Computed values

Calculations on filled skutterudite Fe4UP12 (110) (top layer a half layer of Fe2P2, then 2 P) with DFT-r2SCAN yield a local magnetic moment of the topmost U atoms of 1.51 μB.
Calculations on GaHo3O6 (Cmc21, No. 36) with DFT-r2SCAN yield a centre of the most intense infrared absorption band of 320 1/cm, an IR intensity of the most intense mode of 1511 km/mol, a sum of IR intensities of 7030 km/mol and a highest polar longitudinal optical phonon frequency of 692 1/cm.
With G₀W₀@r2SCAN, we obtain for SbTe2 (P-3m1) a G0W0 electron lifetime at 2 eV of 13.1 fs, a single-shot GW inelastic MFP of excited electrons at 2 eV of 6.8 nm, a single-shot GW inelastic MFP of excited electrons at 5 eV of 2.1 nm, a quasihole lifetime at 2 eV from one-shot GW of 2.7 fs and a hot-hole inelastic mean free path λh at 2 eV from one-shot GW of 2.1 nm.
Calculations on GdHBrCl (P-3m1, No. 164) with r2SCAN+rVV10 yield an n-type DOS effective mass of 39 m0, a CB effective density of states at 300 K of 6.2e+21 per cm³, a separation between the lowest conduction band and the next one of the same spin of 0.00 eV, a mh of 2.0 m0, a hole DOS effective mass of 2.3 m0 and an effective DOS Nv (T = 300 K) of 9e+19 per cm³.
With r2SCAN+rVV10, we obtain for tetragonal BiOBr(001)/cubic Ge(100) a work per unit area to separate the interface into two free surfaces of 0.357 J/m², a shortest interfacial contact distance of 2.94 Å and a dipole-induced potential shift at the interface of 0.0970 eV.
Calculations on hexagonal Sr(0001)/hexagonal MoSe2(0001) with r2SCAN+rVV10 yield a shortest interfacial contact distance of 2.98 Å and a dipole-induced potential shift at the interface of -1.73 eV.
With DFT-r2SCAN, we obtain for IrZr3 (I-42m, No. 121) a formation enthalpy of -0.57 eV/atom.
With PBE+U, we obtain for CoS2 (Pa-3) an isotropic shear modulus of 38.7 GPa, an E_iso of 101 GPa, a ν (polycrystalline) of 0.310, an elastic modulus C11 of 114 GPa, an elastic modulus C12 of 76.2 GPa and an elastic modulus C13 of 76.2 GPa.
With optB86b-vdW, we obtain for CuPtMg4Ge2 (P-6m2, No. 187) (remark: doubtful: it includes the strain energy of another functional's geometry) a formation enthalpy of -0.30 eV/atom.
Calculations on CuKRb2Cs2Sb2 (R-3m, No. 166) with r2SCAN+rVV10 shifted to the HSE06 gap yield a n∞ of 2.54, an electronic contribution to the dielectric constant of 6.43, an optical constant n at 589 nm of 3.52, a birefringence in the long-wavelength limit of 0.289, a birefringence at a wavelength of 589 nm of 0.943 and a photon energy hν at the 1 per micron onset of direct absorption of 2.09 eV.
Calculations on KLu5Se8 (C2/m) with DFT-HSE06 yield a computed lowest direct bandgap of 2.53 eV, a computed band gap with SOC of 2.21 eV and a computed smallest same-k valence-to-conduction gap with SOC of 2.42 eV.
With DFT-PBEsol, we obtain for Cu3Mg3Ge (R-3m, No. 166) a formation enthalpy of 0.01 eV/atom.
Calculations on Al2Ni3Mn (P4/mmm, No. 123) with DFT-PBEsol (remark: without LO-TO splitting) yield a highest Γ-point phonon frequency of 343 1/cm.
With DFT-r2SCAN, we obtain for Pt5YGe2 (Immm, No. 71) an imaginary part of the interband dielectric function at 3 eV of 12 and an imaginary part of the interband dielectric function at 5 eV of 7.4.
With DFT-r2SCAN, we obtain for BiZn2Ca5 (I4/mcm, No. 140) a Js of 0.066 T and a Fermi-level spin polarization of 30 %.
Measurements on Y2Ti2O7 (Fd-3m) find a formation enthalpy of -3870 kJ/mol (powder, 298.15 K, oxide melt solution calorimetry). Calculations on pyrochlore Y2Ti2O7 (Fd-3m) with MS2 yield a formation enthalpy of -3.48 eV/atom.
Calculations on Cu4Pd15Rh (P4/mmm, No. 123) with r2SCAN+SOC yield a MAE density of -0.098 MJ/m³, a magnetocrystalline anisotropy energy of -0.17 meV per magnetic atom and a spin magnetisation of 0.17 T.
With DFT-HSE06, we obtain for La on Hf's site next to a vacancy of O in HfSiO4 (I41/amd) a (+/2+) CTL above the VBM of 0.14 eV, a (+/2+) CTL below the CBM of 7.10 eV, a (-/+) CTL above the VBM of 3.69 eV, a (-/+) CTL below the CBM of 3.55 eV, a (2-/-) CTL above the VBM of 6.61 eV and a (2-/-) CTL below the CBM of 0.63 eV.
With DFT-r2SCAN, we obtain for a-(Hf0.92Zr0.08)O2 (remark: a learned potential made the glass) a low-frequency dielectric constant of 20.886.
Calculations on KBC (P-6m2) with DFT-PBEsol yield a lowest Γ-point phonon frequency excluding acoustic modes (imaginary reported as negative) of 168.9 1/cm.
With DFT-r2SCAN, we obtain for SnAu5 (P-1, No. 2) a resistivity × MFP, worst axis of 12.7 ×10⁻¹⁶ Ω m².
Calculations on CrNaGe2O6 pyroxene (at T = 600 K) with r2SCAN+U yield a grain-interior phonon thermal conductivity parallel to a at 100 nm grain size of 1.9 W/(m K), a b-axis κph within one 100 nm crystallite of 2.1 W/(m K) and a κL along c in a single 100 nm grain of 2.8 W/(m K).
With DFT-PBEsol, we obtain for AlMnF5 (Immm, No. 71) ((100) biaxial strain, ε = +0.8%) a lowest Γ-point phonon frequency excluding acoustic modes (imaginary reported as negative) of 57.91 1/cm.
Calculations on NiPd3O6 (Cmmm) with r2SCAN+U yield a spacing between the uppermost valence band and the next one of like spin of 0.72 eV.